Simulation summary

compound, space group, theory, result, experimental value
Mo2C, Pnnm, r2SCAN, pressure dependence ∂νi/∂P of the highest-frequency vibration 3.6 cm-1/GPa; γi of the highest-frequency mode 1.66; lowest Grüneisen parameter among modes from 50 cm-1 upward 1.42; bulk modulus B 306 GPa, Mo2C (Pbcn): bulk modulus 307 GPa (by high-pressure x-ray diffraction)
Sc2RuAl3, P6_3/mmc, r2SCAN, pressure dependence ∂νi/∂P of the highest-frequency vibration 6.4 cm-1/GPa; γi of the highest-frequency mode 1.58; bulk modulus B 118 GPa, -
Lu3TaO7, C222_1, r2SCAN, pressure dependence ∂νi/∂P of the highest-frequency vibration 3.7 cm-1/GPa; γi of the highest-frequency mode 0.63; lowest Grüneisen parameter among modes from 50 cm-1 upward -2.5; bulk modulus B 156 GPa, -